First-principles data

Formula	Space group	System	Theory	Result	experimental value
Al5Ru6Mn	Cmmm	-	r²SCAN	nearest neighbours (Mn–Ru) 2.57 Å; nearest neighbours (Ru–Al) 2.57 Å	-
CGe2Si5	P3m1	-	MS1	density of states within about 0.2 eV of the Fermi level 0.048 states/eV per atom	-
Mg4Te3S	P-4m2	-	DD-RSH-CAM with spin-orbit coupling	calculated band gap 3.39 eV	-
TiLaS3	Pnma	-	r²SCAN	mean electron mass 1.10 m_e	-
Pt3Ni13	Amm2	-	r²SCAN	states at the Fermi level 1.24 per eV per atom	-
Ga2AuMgLa	Imm2	-	r²SCAN	plasma frequency 4.47 eV; rms Fermi velocity 6.39 ×10⁵ m/s; resistivity times mean free path 16.4 ×10⁻¹⁶ Ω m²; lowest plasma frequency 4.16 eV; highest plasma frequency 4.70 eV; resistivity times mean free path along best axis 14.2 ×10⁻¹⁶ Ω m²	-
SrBa2As4	Fdd2	-	r²SCAN+rVV10	field gradient Vzz (Ba) -3.88 ×10²¹ V/m²; field gradient's asymmetry (Ba) 0.91; quadrupole coupling size (Ba) 22.1 MHz; highest NQR line (Ba) 12.5 MHz; field gradient Vzz (Sr) 5.75 ×10²¹ V/m²; field gradient's asymmetry (Sr) 0.52	-
La2MgZnTe5	Cmc21	Li on Zn's site, in the growth that favours it most	r²SCAN+rVV10 with HSE06 band edges	formation energy with Fermi level in mid gap 0.27 eV	-
MnCr3P6O24	P1	-	r²SCAN+U	elastic constant (C45) 3.3 GPa; elastic constant (C46) -3.5 GPa; elastic constant (C56) -3.0 GPa	-
alpha-tellurium dioxide	P41212	-	r²SCANh	energy of formation -1.03 eV/atom	formation enthalpy = -321.6 kJ/mol (combustion calorimetry)
Pr2Mn2O3Se2	I4/mmm	-	r²SCAN	largest spin moment within a sphere without 4f moments 3.90 μB; mean spin splitting in the top 1 eV of filled states 0.510 eV; mean spin splitting in the bottom 1 eV of empty states 0.21 eV	-
V2LaRb3O8	P21/m	-	r²SCAN	nearest neighbours (V–O) 1.68 Å; nearest neighbours (La–O) 2.40 Å; nearest neighbours (Rb–O) 2.73 Å	-